First-principles data

formula & symmetry & case & experiment & functional & remark & calculated band gap Eg [eV] \\
\hline
AgVNO5 & C2 & - & - & r2SCAN+U+rVV10 & - & 0.69 \\
Mg₂CdHgZn₄Te₈ & Amm2, no. 38 & - & - & WC & - & 0.95 \\
CuHfSnS3 & Pmma & - & - & r2SCAN+rVV10 & - & 0.00 \\
AgCuIn₂Te₄ & I4̄2m, no. 121 & (001) in-plane biaxial strain of -1% & - & LDA & - & 0.00 \\
TeBr₃ & Cm, no. 8 & at p = 2 GPa & - & HSE06+D3 & - & 2.88 \\
fcc Ca & Fm-3m & -1.5% uniaxial strain along [111] & unstrained Ca (fcc, Fm-3m): band gap 0 eV (a metal, no gap) & SCAN & - & 0.00 \\
Mn₂Ge₃O₈ & C2/m, no. 12 & - & - & HSE06 & - & 3.32 \\
MgIn₂SnAs₄ & Fmm2, no. 42 & - & - & HSE06 & - & 0.90 \\
AlTeI & P2₁/c, no. 14 & - & - & HSE06 & - & 3.33 \\
Ti2NbSn & Ama2 & on the lattice of Ti2VSn & - & r2SCAN+SOC & - & 0.00 \\
AgVI₄ & C2, no. 5 & - & - & HSE06 & - & 2.47 \\
KCeAgTe₃ & P2₁/m, no. 11 & - & - & HSE06 & - & 0.75 \\
W(S₁₋ₓOₓ)₂ (x = 0.2565) & R3m, no. 160 & chemically disordered alloy & - & HSE06 & - & 1.72 \\
Rb₂CdGeSe₄ & I4̄2m, no. 121 & - & - & r2SCAN & - & 2.22 \\
LaNdMn₂As₂Te₂ & P2₁/m, no. 11 & - & - & r2SCAN+rVV10 & 4f levels left out & 0.38 \\
C₉H₁₃ClNO₂P & P1̄, no. 2 & - & - & HSE06 & - & 5.22 \\
Pb2BiIrO8 & Cmmm & - & - & HSE06 & - & 0.00 \\
Sm₂Zn₆Ge₃ & P6̄2m, no. 189 & - & - & r2SCAN & 4f levels left out & 0.00 \\
Sc6WO12 & R-3 & -1% uniaxial strain along [1-100] & - & SCAN0 & - & 5.74 \\
Cu₂InAlSe₄ & I4̄, no. 82 & - & - & HSE06 & - & 1.51 \\
hexagonal CdS & - & (112̄0) in-plane biaxial strain of +1.5% & unstrained CdS (P63mc): band gap 2.4 eV (295 K) & LDA & - & 0.76 \\
In₃AlAs₂P₂ & Fmm2, no. 42 & - & - & LDA & - & 0.65 \\
AgAuTe & F4̄3m, no. 216 & - & - & HSE06 & - & 0.00 \\
CmOI & P4/nmm, no. 129 & - & - & HSE06 & - & 4.43 \\
K3Rh2 & P-1 & - & - & r2SCAN & - & 0.00 \\
Ta₃Fe & Pm3̄n, no. 223 & - & - & r2SCAN & - & 0.00 \\
Ag₂CdGeSeTe₃ & Cm, no. 8 & uniaxial strain ∥ [100]: +2%, transverse dimensions constant & - & HSE06 & - & 0.58 \\
alpha-V₂O₅ & Pmmn, no. 59 & - & optical gap 2.31 eV (powder, diffuse reflectance) & r2SCAN+rVV10 & - & 2.05 \\
Cs₃K₂P₄ & C2/m, no. 12 & - & - & r2SCAN+rVV10 & - & 0.20 \\
K₅CrCl₈ & Cmmm, no. 65 & - & - & HSE06 & - & 4.27 \\
Ba5Sb2OSe & P4/mmm & - & - & HSE06 & - & 1.14 \\
Zr₂TaRh & P4/mmm, no. 123 & - & - & r2SCAN & - & 0.00 \\